Computed values

DFT (r2SCAN) predicts that Ba3ZnNb2O9 [P-3m1] (at 600 K) has a 50% quantile of the κ$_{L}$-weighted phonon frequency distribution for a 100 nm grain size of 85 cm⁻¹ and a 90% quantile of the κ$_{L}$-weighted phonon frequency distribution for a 100 nm grain size of 346 cm⁻¹.

DFT (r2SCAN) gives the point defect C$_{\mathrm{i}}^{0}$ in monoclinic Y$_{6}$Rh$_{5}$Ga [C2/m] (supercell of 24 atoms) a largest displacement magnitude among host-lattice atoms of 0.381 angstrom.

DFT (r2SCAN) predicts that Ca4Cd3ZnHf8O24 [P-1] has a ρ of 7.46 g/cm^3, an energy relative to the most stable decomposition products of 38 meV per atom and a cohesive energy of 6.50 eV/atom.

DFT (r2SCAN) predicts that the Ru 3d core level of GaRuO4 [P21/c] (reference: ruthenium, in space group 194) has an initial-state shift of 1.55 eV.

r²SCAN+rVV10 gives monoclinic C$_{6}$H$_{4}$Cl$_{2}$MnN$_{2}$ [P2$_{1}$/c] a mean on-site force constant Φ$_{ii}$ of Mn of 97 N/m, a mean on-site force constant Φ$_{ii}$ of C of 816 N/m, a mean on-site force constant Φ$_{ii}$ of N of 633 N/m, a mean on-site force constant Φ$_{ii}$ of H of 232 N/m and a mean on-site force constant Φ$_{ii}$ of Cl of 64 N/m.

DFT (r2SCAN) gives orthorhombic ordered Zr$_{0.5}$Ti$_{0.5}$Ni [Amm2] a ⟨V$_{Bader}$⟩(Zr) of 14.0 Å3, a ⟨V$_{Bader}$⟩(Ti) of 11.0 Å3 and a ⟨V$_{Bader}$⟩(Ni) of 17.7 Å3.

r²SCAN+rVV10 gives rhombohedral Y$_{4}$Se$_{3}$ [R$\bar{3}$m] an incompressibility of 73 GPa.

DFT-PBEsol predicts that orthorhombic Ag$_{2}$CuSbSe$_{4}$ [Pmm2] has a volume per atom of 25.0 Å^3/atom.

PBEsol+DMFT gives CrB2 [R-3m] a largest long-lived d-shell local moment in the paramagnetic state of 0.179 μB, a highest instantaneous on-site magnetic moment of the d electrons of 1.860 μB and a mass enhancement m*/m of 1.212.

DFT (r2SCAN) gives triclinic LaPdF$_{6}$ [P$\bar{1}$] an energy offset ΔE to the next same-spin valence band of 0.51 eV.

DFT (r2SCAN) gives orthorhombic CuNi$_{2}$S$_{4}$ [Cmmm] a magnetization M of 0.00 μB per atom.

DFT (r2SCAN) gives hexagonal Pd$_{6}$In$_{2}$Bi [P$\bar{6}$2m] an E$_{f}$ of -0.39 eV/atom.

DFT (r2SCAN) gives cubic CaLa$_{3}$Fe [Pm$\bar{3}$m] a ρ of 4.90 g/cm^3.

DFT (r2SCAN) gives β-LiRhO$_{2}$ a phonon contribution to the Helmholtz free energy (T = 50 K) of 66 meV per atom, a phonon contribution to the Helmholtz free energy (T = 100 K) of 65 meV per atom, a phonon contribution to the Helmholtz free energy (T = 200 K) of 57 meV per atom, a phonon contribution to the Helmholtz free energy (T = 298 K) of 43 meV per atom, a phonon contribution to the Helmholtz free energy (T = 600 K) of -38 meV per atom and a phonon contribution to the Helmholtz free energy (T = 1000 K) of -200 meV per atom.

DFT (r2SCAN) gives a C$_{\mathrm{Si}}$-H$_{\mathrm{i}}$ pair in zinc-blende Si$_{0.5}$Ge$_{0.5}$ [F$\bar{4}$3m] (ordered alloy structure) (remark: C_Si–H_i can rearrange into a lower defect; C_Si(0) can rearrange into a lower defect) a complex binding energy (C$_{\mathrm{Si}}^{0}$ + H$_{\mathrm{i}}^{0}$ ⇌ (C$_{\mathrm{Si}}$–H$_{\mathrm{i}}$)$^{0}$, energy released on pairing) of 1.46 eV.

hybrid DFT (HSE06) predicts that orthorhombic Ni$_{5}$Ge(110) surface [Cmme] (film thickness 6.0 Å) has a magnetization M of 0.66 μB per atom.

DFT (r2SCAN) predicts that MgO [P3m1] (+1.2% shear strain between [1-100] and [11-20]) (remark: without LO-TO splitting) has an ω$_{max}$(Γ) of 685 cm⁻¹. Experiment gives unstrained MgO (rocksalt, Fm-3m) a highest zone-centre phonon of 396 cm⁻¹ (single crystal, 300 K, infrared spectroscopic ellipsometry).

DFT (r2SCAN) gives tetragonal Sr$_{2}$AuAl$_{7}$ [P$\bar{4}$m2] a modulus of rigidity (G) of 35.9 GPa, a tensile modulus of 90.5 GPa, a Poisson's ratio of 0.26, a ρ of 4.29 g/cm^3, a bulk modulus (K) of 62.9 GPa and an A$_{U}$ of 0.04.

r²SCAN+rVV10 predicts that Fm-3m Au(110) on R-3m RbYS2(10-14) (remark: this method failed a lab check: work of separation) has a work of separation of 1.15 J m⁻².

DFT (r2SCAN) gives tetragonal BaIr$_{2}$B$_{2}$ [I4/mmm] a ⟨V$_{Bader}$⟩(Ba) of 26.3 Å3, a ⟨V$_{Bader}$⟩(Ir) of 19.7 Å3 and a ⟨V$_{Bader}$⟩(B) of 11.6 Å3.

r²SCAN with HSE06 band edges predicts that the point defect Al$_{\mathrm{Ge}}$ in stillwellite-type LaGeBO$_{5}$ [P3$_{1}$] has an emission FWHM at 300 K for electron capture in charge state 0 of 0.74 eV.

DFT (r2SCAN) predicts that tetragonal Ta$_{2}$Nb$_{5}$Ga [I4/mmm] has a worst-axis ρ$_{0λ}$ of 12.2 ×10⁻¹⁶ Ω m².

r²SCAN+rVV10 gives monoclinic K$_{3}$GdAs$_{2}$S$_{8}$ [C2/c] a K/μ of 1.80, a P-wave velocity V$_{P}$ of 3.35 km s⁻¹, a transverse speed of sound of 1.89 km s⁻¹, a Debye sound velocity v$_{D}$ of 2.10 km s⁻¹, a T$_{Debye}$ of 209 K and a minimum lattice thermal conductivity κ$_{min}$ of 0.44 W/(m·K).

r²SCAN with HSE06 band edges gives the point defect Ho$_{\mathrm{Al}}$ in tetragonal Al$_{4}$C$_{2}$SeS [I$\bar{4}$] (in the growth limit that most favours this defect) a formation energy at the VBM for charge state +2 of 1.99 eV, a formation energy at the VBM for charge state +1 of 2.17 eV and a formation energy at the VBM for charge state 0 of 3.01 eV.

r²SCAN + SOC gives electrons as charge carriers in hexagonal ScGaO$_{3}$ [P6$_{3}$/mmc] a S at carrier concentration 1e+18 cm⁻³ and T = 600 K of -464 uV/K, a S at carrier concentration 1e+19 cm⁻³ and T = 600 K of -270 uV/K and a S at carrier concentration 1e+20 cm⁻³ and T = 600 K of -111 uV/K.

DFT (r2SCAN) predicts that Mn4FeCo3 [Immm] has a maximum spin moment within an atomic sphere of 3.27 μB.

DFT (r2SCAN) predicts that orthorhombic ZrAl$_{2}$Ge$_{2}$ [Cmcm] has a volume per atom of 17.4 Å^3/atom.

hybrid DFT (HSE06) gives orthorhombic AgInTeSe(101) surface [I2$_{1}$2$_{1}$2$_{1}$] (Te termination above In, from the bulk band edges) a surface EA of 4.73 eV.

r²SCAN+rVV10 predicts that P4/mmm TiAl(110) on C2/m Ni3Sn4(001) has a work of separation of 3.23 J m⁻², a shortest interatomic distance across the interface of 2.56 angstrom and a work function difference (film minus the substrate) of -0.24 eV.

DFT (r2SCAN) gives SrMgPt [P4/nmm] an ε$_{1}$ at 633 nm of -12 and an imaginary part of the dielectric constant at a wavelength of 633 nm of 14.

DFT-PBEsol gives cubic Ba$_{2}$YNbO$_{6}$ [Fm$\bar{3}$m] (+1% axial strain in the [111] direction) (remark: doubtful) a static ε$_{r}$ of 84.8. As measured, unstrained Ba2YNbO6 (Fm-3m) has a static permittivity of 29 (ceramic, 300 K, at 4.9 GHz).

DFT (r2SCAN) gives orthorhombic Na$_{3}$CuH$_{4}$ [Pmn2$_{1}$] an avg. Bader charge (Na) of 0.82 e, an avg. Bader charge (Cu) of 0.12 e and an avg. Bader charge (H) of -0.65 e.